First-principles data

Q: What does r2SCAN meta-GGA give for RbCu2TaS4 (space group Ama2, #40)?
A: The magnetic moment per atom is 0.0 Bohr magnetons per atom.

Q: What does r2SCAN meta-GGA give for Mg4Al4Si3 (space group Immm, #71)?
A: The average volume per atom is 18 A^3/atom.

Q: What does r2SCAN meta-GGA give for LiPd2Zn (space group Fm-3m, #225) (nonmagnetic calculation)?
A: The shear modulus is 55 GPa and the modulus of elasticity in tension is 144 GPa.

Q: What does PET-OMAD-S+D3(BJ) (machine-learned potential) give for a 2D sheet of In2Ga2S3Te (space group Cm, #8) (1 ML)?
A: The cleavage energy E_cl is 0.4 J m⁻².

Task: estimate the r2SCAN, for the best-conducting or the mean polarisation result for LiZnGe (space group P-6m2).
Answer: E_pl of the lowest plasmon mode (best-conducting or average polarization) 14.29 eV

Task: estimate the DFT (PBE) result for LiF (lithium fluoride) (space group Fm-3m, #225).
Answer: G_H 48.30 GPa, VRH-averaged elastic modulus E 117.5 GPa, elastic tensor component C11 114.7 GPa, elastic tensor component C12 46.10 GPa and elastic tensor component C44 60.76 GPa
Measurements on it find a shear modulus of 49 GPa, a Young's modulus of 110 GPa, a C11 of 112 GPa (293 K), a C12 of 46 GPa (cubic, single crystal, 298 K) and a C44 of 63.5 GPa (cubic, single crystal, 298 K).

Q: What does vdW-DF2 give for a neutral Mg monovacancy in a sheet of MgCdCl4 (supercell size: 24 atoms)?
A: The net μ_spin per cell is 2 μB and the highest spin moment of any atom is 0.268 μB.

Task: estimate the DFT-LDA result for Pd (palladium) (space group Fm-3m, #225).
Answer: average volume per atom 14 A^3/atom
Experimentally, it has a volume of 14.71 Å³/atom (diffraction).

Task: estimate the r2SCAN meta-GGA result for CrV2O4 (space group I41md, #109).
Answer: ρ_calc 5.36 g cm⁻³, formation energy ΔE_cp relative to the most competing phases 56 meV per atom and atomisation energy per atom 5.87 eV per atom

Task: estimate the HSE06 hybrid DFT result for Tl2HgGeSe4 (space group I-42m, #121).
Answer: theoretical direct band gap 1.17 eV

Task: estimate the PET-OMAD-S (machine-learned potential) result for WV2Ru (space group Fm-3m, #225).
Answer: bulk modulus B 248 GPa

Q: What does r2SCAN meta-GGA give for YCrSe3 (space group Pnma, #62)?
A: The maximum magnetic moment on an individual atom is 2.91 μB, the magnetization is 0.32 T and the energy of the lowest non-ferromagnetic order relative to the ferromagnetic state is 8 meV per magnetic atom.

Task: estimate the r2SCAN+rVV10 result for La2Al2I (space group P-6m2, #187).
Answer: formation energy per atom -0.9 eV per atom

Q: What does r2SCAN+rVV10 give for Ba5Ta4S15 (space group C2/m, #12)?
A: The formation energy per atom is -1.8 eV per atom.

Task: estimate the r2SCAN meta-GGA result for Lu5Pd2Sb (space group I4/mcm, #140).
Answer: magnetic moment per atom 0.0 Bohr magnetons per atom

Task: estimate the r2SCAN meta-GGA result for Ge2Si5C5 (space group Cm, #8).
Answer: density of states within about 0.4 eV of the Fermi energy 0.122 states/eV per atom

Task: estimate the r2SCANh result for Mg4ZnO5 (space group R-3m, #166).
Answer: theoretical band gap 5.2 eV

Task: estimate the DFT (PBEsol) result for MgIr2Ga (space group Fm-3m, #225).
Answer: electron-phonon resistivity at 300 K 3 micro-ohm cm

Q: What does r2SCAN+rVV10 give for Li2HfTeO6 (space group R3, #146)?
A: The magnetic moment per atom is 0.0 Bohr magnetons per atom.

Task: estimate the PET-OMAD-S (machine-learned potential) result for NbPd2 (space group Immm, #71).
Answer: average volume per atom 15 A^3/atom

Task: estimate the DFT-LDA result for AlBP2 (space group P-4m2, #115) (biaxially strained by -2.25% in the (110) plane).
Answer: theoretical E_g (direct) 0.342 eV

Task: estimate the r2SCAN meta-GGA result for K2RhInH6 (space group Fm-3m, #225).
Answer: magnetic moment per atom 0.0 Bohr magnetons per atom

Q: What does PBEsol, from the optical spectrum give for Li2PtSb (space group F-43m, #216) (wavelength: 800, thickness: 10)?
A: The ω_p,intra is 6.11 eV.

Task: estimate the r2SCAN meta-GGA result for YbZnSi (space group P-6m2).
Answer: average volume per atom 20 A^3/atom